Simulation summary

Within r²SCAN, As<sub>4</sub>Ni<sub>3</sub>PdTiZr<sub>2</sub> (space group #6) is found to have a V/N of 16.1 Å^3/atom.
Within HISS, PtRuMo₂Si₂ (space group Pmc2₁, #26) (1/1 superlattice) is found to have a V/N of 13.8 Å^3/atom.
Within r²SCAN, Fe2PtNi4 (space group Imm2) is found to have a V/N of 11.8 Å^3/atom.
Within r²SCAN+rVV10, TiZn<sub>2</sub>Zr (space group #99) is found to have a V/N of 16.9 Å^3/atom.
Within PBEsol, Co<sub>8</sub>Pd (space group #139) ((001) plane strained biaxially by +1%) is found to have a V/N of 11.0 Å^3/atom.
Hf<sub>4</sub>N<sub>6</sub>Th (space group #63) was studied in r²SCAN+rVV10, where its V/N equals 12.6 Å^3/atom.
BaCuS<sub>3</sub>Sc (space group #63) was studied in r²SCAN, where its V/N equals 21.4 Å^3/atom.
Br<sub>5</sub>CsHgK<sub>2</sub> (space group #71) was studied in r²SCAN+rVV10, where its V/N equals 36.4 Å^3/atom.
When C10H8I2N2Pt (C2/c) at ambient pressure is measured, the volume is 13.24 Å³/atom (295 K, diffraction). C10H8I2N2Pt (space group C2/c) (at 0.5 GPa) was studied in r²SCAN+D3(BJ)-ATM, where its V/N equals 12.5 Å^3/atom.
Experimentally, MgF2 (P42/mnm) has a volume of 10.88 Å³/atom (diffraction). Within r²SCAN, rutile MgF2 (space group P42/mnm) is found to have a V/N of 10.8 Å^3/atom.
Within PBEsol, InGaSbP (space group Cm) is found to have a V/N of 26.6 Å^3/atom.
Within r²SCAN, Cu<sub>2</sub>SnSr<sub>2</sub> (space group #15) is found to have a V/N of 24.9 Å^3/atom.
Within r²SCAN+rVV10, Cs2NaTaSe4 (space group Fddd) is found to have a V/N of 37.4 Å^3/atom.
OSc<sub>3</sub>Zn<sub>3</sub> (space group #227) was studied in r²SCAN, where its V/N equals 15.3 Å^3/atom.
In the lab, Cu3K3P2 (R-3m) shows a volume of 23.53 Å³/atom (diffraction). Within r²SCAN+rVV10, Cu<sub>3</sub>K<sub>3</sub>P<sub>2</sub> (space group #166) is found to have a V/N of 22.6 Å^3/atom.
GeSc<sub>2</sub> (space group #129) was studied in r²SCAN, where its V/N equals 20.6 Å^3/atom.